Simulation summary

Task: estimate the DFT (r2SCAN) result for Fe₄Rh₃ (space group No. 139).
Answer: product of resistivity and electron mean free path along the least favourable axis 19.5 ×10⁻¹⁶ Ω m² and degree of spin polarization of the current 52 %

Task: estimate the hybrid DFT (HSE06) result for a (001) thin film of Sb₅Sc₄Ti (thickness ≈ 14 Å, indexed as {100} in the underlying cubic cell, La substituted for the outermost Sc).
Answer: vacuum work function 4.48 eV

Q: What does DFT (r2SCAN) give for LaInSn6 (space group P4/mmm)?
A: The density of states at the Fermi level with spin-orbit coupling is 0.41 per eV per atom.

Task: estimate the DFT (r2SCAN) result for O₅SeY₂ (space group No. 14).
Answer: magnetic moment 0.00 μB per atom

Task: estimate the r2SCAN with spin–orbit coupling result for free holes in AsBiSe₂Te (space group No. 160) (remark: The undoped crystal's own electrons and holes change the coefficient by 10 μV/K or more up to 10¹⁸ per cm³ at 300 K, up to 10¹⁹ at 600 K and up to 10²⁰ at 900 K, and the second set's often at heavier doping and lower temperature too. Those values, of which some even have their sign reversed, hang on the gap, and on giving electrons and holes the same relaxation time. r2SCAN usually makes a gap too narrow. HSE06 gives these bands a gap of 0.24 eV).
Answer: thermoelectric power at 900 K and a carrier density of 1e+18 cm⁻³ -26 μV/K, thermoelectric power at 900 K and a carrier density of 1e+19 cm⁻³ 62 μV/K, thermoelectric power at 900 K and a carrier density of 1e+20 cm⁻³ 262 μV/K and thermoelectric power at 900 K and a carrier density of 1e+21 cm⁻³ 130 μV/K

Task: estimate the r2SCAN+rVV10 result for INbTe₄ (space group No. 14).
Answer: occupied I 5p band center relative to the valence band maximum -1.57 eV

Q: What does r2SCAN+D3 give for portlandite (CaH₂O₂)?
A: The isotropic shear modulus is 25.1 GPa, the polycrystalline Young's modulus E is 62.9 GPa, the effective isotropic Poisson ratio is 0.255, the stiffness matrix element C11 is 113 GPa, the stiffness matrix element C12 is 36.6 GPa and the stiffness matrix element C13 is 15.7 GPa.
In the lab, it shows a shear modulus of 20.9 GPa (single crystal, Brillouin scattering), a Young's modulus of 52.2 GPa (single crystal, Brillouin scattering), a Poisson's ratio of 0.23 (single crystal, Brillouin scattering), a C11 of 102 GPa (portlandite, single crystal, Brillouin spectroscopy), a C12 of 32.1 GPa (single crystal, Brillouin scattering) and a C13 of 8.9 GPa (single crystal, Brillouin scattering).

Task: estimate the PET-OMAD-S (machine-learned potential) result for Hf₄Ir₃Rh₃ (space group No. 65) (1/1 superlattice).
Answer: V/N 16.5 Å3/atom

Q: What does DFT (r2SCAN) give for N₂S₃Tm₄ (space group No. 12) (remark: 4f levels left out)?
A: The energy above hull (E_hull) is 0.0 meV atom⁻¹ and the mass density is 7.35 g/cm^3.

Task: estimate the r2SCAN shifted to the HSE06 gap with spin–orbit coupling result for LiNaPo (space group No. 62).
Answer: refractive index n along [100] at λ = 589 nm 2.80, refractive index at 589 nm for light polarized along b 2.79 and real part of the refractive index for E ∥ c at 589 nm 2.83

Q: What does DFT (r2SCAN) give for Ba₃Ga₃In₈ (space group No. 12)?
A: The V/N is 28.3 Å3/atom.

Task: estimate the r2SCAN+rVV10 result for Bi₂NaO₆Sb (space group No. 60).
Answer: formation enthalpy -1.59 eV atom⁻¹

Q: What does DFT (r2SCAN) give for Sc₃Y (space group No. 63)?
A: The V/N is 27.0 Å3/atom.

Task: estimate the DFT (PBEsol) result for N₂NbTi (space group No. 26).
Answer: V/N 10.1 Å3/atom

Task: estimate the DFT (r2SCAN) result for Na2CuSe2 (space group Cmc21).
Answer: orbital-resolved DOS at E_F for Cu 3d (eV⁻¹ per Cu atom) 1.02 and orbital-resolved DOS at E_F for Se 4p (eV⁻¹ per Se atom) 1.20

Task: estimate the optPBE-vdW result for CuPt₆Zr (space group No. 123) (P = 8 GPa).
Answer: reflectance R at λ = 589 nm 60.46 %, real part of the complex refractive index at 589 nm 4.600, extinction coefficient at 589 nm 3.895, real part of the complex refractive index at 193 nm 1.353 and extinction coefficient at 193 nm 1.868

Task: estimate the HSE12 result for In2Al2PSbAs2 (space group Cmm2).
Answer: harmonic mean of the directional hole effective masses 0.195 m_e and E_mix (ref. In₂Al₂PAs₃ and In₂Al₂PSb₃, both Cmm2) 19.39 meV atom⁻¹

Task: estimate the DFT (PBEsol) result for PdRuTi₄ (space group No. 123).
Answer: formation enthalpy -0.50 eV atom⁻¹

Task: estimate the DFT (r2SCAN) result for Ca2MgCu (space group Cmcm).
Answer: interband part of Im ε(ω) at a photon energy of 3 eV 4.4 and interband part of Im ε(ω) at a photon energy of 5 eV 3.0

Q: What does r2SCAN with spin–orbit coupling give for free holes in CaNb₂O₄ (space group No. 57)?
A: The thermoelectric power at 300 K and a carrier density of 1e+18 cm⁻³ is 447 μV/K, the thermoelectric power at 300 K and a carrier density of 1e+19 cm⁻³ is 253 μV/K, the thermoelectric power at 300 K and a carrier density of 1e+20 cm⁻³ is 95 μV/K and the thermoelectric power at 300 K and a carrier density of 1e+21 cm⁻³ is 25 μV/K.

Q: What does r2SCAN+rVV10 give for cubic Ho₂O₃(110) covered by TiSi₂(021) [Cmcm]?
A: The shortest interatomic distance across the interface is 1.73 Å and the interfacial dipole energy is 2.90 eV.

Task: estimate the DFT (r2SCAN) result for F₅InSn (space group No. 71).
Answer: elastic constant C11 171 GPa, elastic constant C12 50.2 GPa, elastic constant C13 17.7 GPa, elastic constant C22 85.9 GPa, elastic constant C23 14.6 GPa and elastic constant C33 220 GPa

Task: estimate the DFT (r2SCAN) result for SrY5P2S4 (space group P-3m1).
Answer: minimum ħω_p over polarizations 2.46 eV, E_p,mid/E_p,max of the three principal plasma energies 1, flat-surface solar absorptance 45 %, luminous transmittance in daylight (10 nm film) 90 %, plasmonic quality factor −ε_1/ε_2 at 633 nm 0.00 and reflectance R at λ = 633 nm 17 %

Task: estimate the hybrid DFT (HSE06) result for K2NaAlH6 (space group Fm-3m).
Answer: calculated bandgap energy 3.49 eV

Task: estimate the r2SCAN-L result for CsCuS₆ (space group No. 2).
Answer: unit-cell parameter a 7.264 Å, lattice constant b 10.806 Å, cell parameter along the c axis 11.249 Å, angle between the b and c axes 74.43 degrees, β angle 85.25 degrees and angle between the a and b axes 78.13 degrees

Q: What does rVV10 give for Cl₂PRh (space group No. 156)?
A: The V/N is 20.4 Å3/atom.

Task: estimate the HISS result for rhombohedral BiFeO₃ ((112̄0) in-plane biaxial strain of +2%).
Answer: magnetic moment 0.00 μB per atom
In experiments on BiFeO3 (perovskite), the saturation moment per atom is 0.01 μB (in a saturating field, 5 K, weak ferromagnetism of canted antiferromagnet, epitaxial film, SQUID magnetometry).

Task: estimate the DFT (r2SCAN) result for ordered Na₀.₅Li₀.₅NbSe₂ (space group No. 164).
Answer: rms displacement of Na along c at 298 K 0.108 Å, Na RMS displacement ⊥ c at 298 K 0.120 Å, rms displacement of Li along c at 298 K 0.133 Å, Li RMS displacement ⊥ c at 298 K 0.143 Å, rms displacement of Nb along c at 298 K 0.065 Å and Nb RMS displacement ⊥ c at 298 K 0.070 Å

Task: estimate the phonons at Γ and the response to a field (r2SCAN+rVV10) result for KNaGa2Sb8 (space group Pmn21) (temperature: 600, bands: hse06, carriers: electrons, doping: 19).
Answer: static permittivity entered in the AMSET transport calculation 16.6 and ħω_po 13 meV

Q: What does DFT (r2SCAN) give for IrMnSi₂Sr (space group No. 119)?
A: The orbital-resolved DOS at E_F for Sr 4d (eV⁻¹ per Sr atom) is 0.27, the orbital-resolved DOS at E_F for Mn 3d (eV⁻¹ per Mn atom) is 0.51, the orbital-resolved DOS at E_F for Ir 5d (eV⁻¹ per Ir atom) is 0.41 and the orbital-resolved DOS at E_F for Si 3p (eV⁻¹ per Si atom) is 0.20.

Task: estimate the DFT (r2SCAN) result for Cr₂O₈PrRb (space group No. 164).
Answer: electron effective mass 2.20 m_e

Q: What does AFQMC give for ClF₃H₂Na₂ (space group No. 6)?
A: The atomization energy per atom is 3.452 eV atom⁻¹.